DFT results

Compound; Symmetry; measured; Method; Remark; Result
actinium manganese chromium oxide (Ac₂MnCrO₆); No. 65; -; r2SCAN+U; -; calculated band gap with spin-orbit coupling 0.00 eV
perovskite SrIrO₃; No. 62; bulk modulus = 187.1 GPa; r²SCAN; -; bulk modulus 189 GPa
barium strontium bismuth oxide (BaSr₃Bi₂O); No. 107; -; r2SCAN + SOC; The undoped crystal's own electrons and holes change the coefficient by 10 μV/K or more up to 10¹⁹ per cm³ at 900 K, and the second set's often at heavier doping and lower temperature too. Those values hang on the gap, and on giving electrons and holes the same relaxation time. r2SCAN usually makes a gap too narrow. HSE06 gives these bands a gap of 0.68 eV; "undoped Seebeck coefficient (300 K) 51 μV/K; undoped Seebeck coefficient (600 K) 18 μV/K; undoped Seebeck coefficient (900 K) 0 μV/K"
Hf-Ti-Sn compound HfTi₆Sn₆; No. 191; -; r²SCAN; -; magnetic moment 0.00 μB per atom